First-principles data

HfVF6 [Fm-3m]; LDA; atomic volume: 15.7 Å³ per atom [experimental value: volume 16.25 Å³/atom (diffraction)]